Calculations on Mo$_{2}$Be$_{2}$C$_{3}$ (R-3m) with r²SCAN yield a calculated band-gap energy of 0.0 eV.
Calculations on Fe3O4 (Imma) with r2SCAN+U yield a calculated band-gap energy of 0.5 eV.
Calculations on Ba$_{2}$HgGe (Fm-3m) with r²SCAN yield a calculated band-gap energy of 0.0 eV.
With HSE, we obtain for Rb$_{4}$Sc$_{3}$PuTe$_{8}$ (R-3m) a calculated band-gap energy of 1.6 eV.
With HSE, we obtain for NaB$_{3}$O$_{3}$(OH)$_{4}$ (C2/c) a calculated band-gap energy of 7.4 eV.
With r²SCAN, we obtain for Mg5Au3Zn (P63/mcm) a calculated band-gap energy of 0.0 eV.
Calculations on MgZn$_{2}$F$_{6}$ (P-31m) with r²SCAN yield a calculated band-gap energy of 5.3 eV.
Calculations on RbAu(N$_{3}$)$_{4}$ (C2/c) with HSE yield a calculated band-gap energy of 2.6 eV.
Calculations on ordered NbS$_{0.5}$Se$_{0.5}$Te (P3m1) (P3m1 order with 31% unlike pairs) with PBEsol+DMFT yield a calculated band-gap energy of 0.0 eV.
Calculations on CoPd$_{2}$Pt$_{2}$ (R-3m) with r²SCAN yield a calculated band-gap energy of 0.0 eV.
Calculations on KHg$_{2}$Br$_{4}$ (P1) with r2SCAN+rVV10 yield a calculated band-gap energy of 2.6 eV.
With HSE, we obtain for Rh(NH$_{3}$)$_{3}$Cl$_{3}$ (triamminetrichlororhodium(III)) (P2$_{1}$/m) a calculated band-gap energy of 4.4 eV.
With r2SCAN+rVV10, we obtain for RbHf$_{2}$Cl$_{9}$ (P2/c) a calculated band-gap energy of 4.3 eV.
Calculations on Ba2Cu2PuS5 (C2/m) with HSE yield a calculated band-gap energy of 0.8 eV.
With r²SCAN, we obtain for PaPd6Cu (P4/mmm) a calculated band-gap energy of 0.0 eV.
With HSE, we obtain for Nb$_{9}$Fe$_{2}$Ru (C2/m) (+2% biaxial strain in the (001) plane, other dimensions held) a calculated band-gap energy of 0.0 eV.
With HSE, we obtain for Na2CuAg3Cl6 (C2) a calculated band-gap energy of 2.7 eV.
With HSE, we obtain for ScTi$_{2}$N$_{3}$ (P-3m1) (on the lattice of ScHf2N3) a calculated band-gap energy of 0.0 eV.
Calculations on C$_{5}$H$_{4}$CuO$_{4}$ (P4$_{1}$2$_{1}$2) with HSE yield a calculated band-gap energy of 4.1 eV.
Calculations on Ruddlesden–Popper Sr3Ti2O7 (I4/mmm) with EV93 yield a calculated band-gap energy of 2.1 eV. As measured, Sr3Ti2O7 (I4/mmm) has a band gap of 3.14 eV (powder, UV-visible diffuse reflectance).
Calculations on PbTa$_{3}$(PO$_{4}$)$_{6}$ (R3) with HSE yield a calculated band-gap energy of 1.2 eV.
Calculations on LiSr$_{4}$B$_{3}$N$_{6}$ (Im-3m) with HSE yield a calculated band-gap energy of 3.2 eV.
Calculations on Sr$_{2}$GaAsTe$_{5}$ (Cmc2$_{1}$) with r2SCAN+rVV10 yield a calculated band-gap energy of 0.9 eV.
Calculations on InSb2Se (R3m) with HSE06+D3(BJ) yield a calculated band-gap energy of 0.0 eV.
Calculations on CaBe(CO3)2 (C2) with HSEsol yield a calculated band-gap energy of 7.2 eV.
With HSE, we obtain for Sr4Al6WO16 (I-43m) a calculated band-gap energy of 5.2 eV.
With HSE, we obtain for Nb$_{3}$Sb$_{2}$Te$_{5}$ (I-43m) a calculated band-gap energy of 1.2 eV.
Calculations on Ba$_{3}$P$_{2}$O (Pbam) with r2SCAN+rVV10 yield a calculated band-gap energy of 0.7 eV.
With GFN1-xTB (tight binding), we obtain for 2H-WSe2 (P63/mmc) (-0.5% uniaxial strain along [11-20]) a calculated band-gap energy of 1.3 eV. In experiments on unstrained WSe2 (2H, P63/mmc), the band gap is 1.3 eV (time-resolved ARPES).
With r²SCAN, we obtain for Cu5Sn (F-43m) a calculated band-gap energy of 0.0 eV. Experimentally, Cu5Sn (phase not stated) has a band gap of 0 eV (metallic, no gap).
Calculations on HfSe (P-6m2) with HSE yield a calculated band-gap energy of 0.0 eV.
Calculations on PbCeTeO$_{6}$ (P-31c) with HSE yield a calculated band-gap energy of 2.8 eV.